At the r2SCAN+rVV10 level, Li3Mg5PbBi3 (R3m, #160) shows a calculated least direct gap of 0.65 eV and a calculated band gap with spin-orbit coupling of 0.18 eV.
At the HSE06 level, the (010) surface of CdSb2 (Pna21) (ending in Sb over Cd, from the bulk band edges) shows a surface electron affinity of 4.12 eV.
According to r2SCAN, Sr7Y6SeF30 (R-3, #148) has a gap slope with pressure of 44.7 meV/GPa, a calculated gap slope with log volume of -4.18 eV, a calculated least direct gap slope with log volume of -4.18 eV and a hydrostatic bulk modulus of 93.6 GPa.
According to HSE06+BSE, COTe (R3m, #160) has a binding energy of the lowest direct exciton of 2.807 eV and an energy of the lowest bright exciton of 3.313 eV.
At the r2SCAN level, BaZn2Ge2 (P4/nmm, #129) shows an interband ε2 (0.5 eV) of 37, an interband ε2 (0.75 eV) of 21, an interband ε2 (1 eV) of 12, an interband ε2 (1.25 eV) of 7.4, an interband ε2 (1.5 eV) of 7.8 and an interband ε2 (2 eV) of 18.
According to phonons at Γ and the response to a field (r2SCAN), CuGaSiSe4 (I-4, #82) has a static permittivity, as AMSET was given it of 9.7 and a polar phonon's effective energy of 30 meV.
At the r2SCAN level, GdPd (Cmcm) shows a magnetic moment of 3.71 μB per atom.
At the r2SCAN+SOC level, CuPS3 (P4_2/mnm, #136) shows a r2SCAN gap with the coupling of 1.40 eV. Measurements on CuPS3 (P42/mnm) find a band gap of 2.2 eV (298 K, UV-vis diffuse reflectance).
At the r2SCAN+rVV10 level, HfO2(110) (polar orthorhombic hafnia structure) with a Pt(111) overlayer (remark: this method failed a lab check: a work of adhesion's change between two substrates) shows a work of separation of 1.69 J/m², a work of adhesion (at most twice the metal's surface energy) of 1.69 J/m² and a contact angle of 101 degrees.
According to r2SCAN, Ti4TaB6 (Cmmm, #65) has a calculated band gap with spin-orbit coupling of 0.00 eV.
At the r2SCAN level, PdPt2Sb2 (R-3m, #166) shows an elastic constant (C11) of 173 GPa, an elastic constant (C12) of 129 GPa, an elastic constant (C13) of 101 GPa, an elastic constant (C33) of 213 GPa, an elastic constant (C44) of 46.3 GPa and an elastic constant (C14) of 12.0 GPa.
At the r2SCAN+D3(BJ) level, ordered W0.25Mo0.75Se2 (P-6m2, #187) (uniaxial [11-20] strain of -1.5%) shows a lowest optical phonon at the zone centre (negative if imaginary) of 16.68 cm⁻¹.
At the r2SCAN+rVV10 level, C2H8Br3CuNO (P-1, #2) shows an electron effective mass of 39.00 electron masses.
According to r2SCAN+rVV10, Cs2KCmCl6 (Fm-3m) has a net moment of 7 μB per formula unit and a magnetisation of 0.23 T.
At the optB88-vdW level, KPd2H (Fd-3m) (remark: without LO-TO splitting) shows a highest zone-center phonon of 1181 cm⁻¹.
According to PBEsol, V3W5 (P4/mmm) has a volume of 14.6 Å³ per atom.
At the HSE06 level, vacancy-mediated gallium diffusion on the yttrium sublattice in yttrium oxide (Ia-3, #206) (bixbyite, charge state -3) shows a migration barrier (in all three dimensions) of 2.22 eV and a top of the highest hop in which the guest moves of 1.49 eV.
At the r2SCAN level, yttrium scandate (P6_3cm, #185) (600 K) shows a frequency below which heat is carried in 100 nm grains (50%) of 92 cm-1 and a frequency below which heat is carried in 100 nm grains (90%) of 240 cm-1.
At the HSE06 level, SrZnPF (P4/nmm, #129) shows a formation energy of -2.03 eV per atom.
At the r2SCAN shifted to the HSE06 gap level, Nd6WO12 (R-3, #148) (remark: 4f levels left out) shows an onset of direct absorption at 1 per μm of 4.47 eV, a calculated onset above band gap of 0.06 eV, an onset of direct absorption at 10 per μm of 4.95 eV, a direct absorption at 589 nm of 0.00 per μm and an efficiency of an ideal solar cell 0.5 μm thick by direct absorption of 0.0 %.
According to r2SCAN with HSE06 band edges, an oxygen vacancy in MgSn2O5 (Cmcm, #63) (frac. coords [0, 0.05, 0.12], Wyckoff symbol 8f) (remark: further charges may be stable) has a zero phonon line (hole capture at charge +1) of 2.39 eV, a relaxation energy (hole capture at charge +1) of 1.37 eV, a mean phonon energy (hole capture at charge +1) of 46 meV, a lower bound on the Huang Rhys factor (hole capture at charge +1) of 30.1, a classical barrier to nonradiative capture (hole capture at charge +1) of 0.19 eV and an emission peak if radiative (hole capture at charge +1) of 1.01 eV.
According to r2SCAN, Y6O5F8 (P2_12_12, #18) has a mean Bader charge (Y) of 2.31 e, a mean Bader charge (O) of -1.43 e and a mean Bader charge (F) of -0.84 e.
According to r2SCAN+rVV10, K2NaAgCl4 (Imma, #74) has an electron density of states mass of 0.43 m_e, an effective density of conduction states at 300 K of 7e+18 per cm³, a distance to the next conduction band of 1.49 eV, a hole mass of 3.9 m_e, a hole density of states mass of 6.5 m_e and an effective density of valence states at 300 K of 4.1e+20 per cm³.
According to PBEsol, Li2Pb (Cmcm) (remark: without LO-TO splitting) has a highest zone-center phonon of 356 cm⁻¹.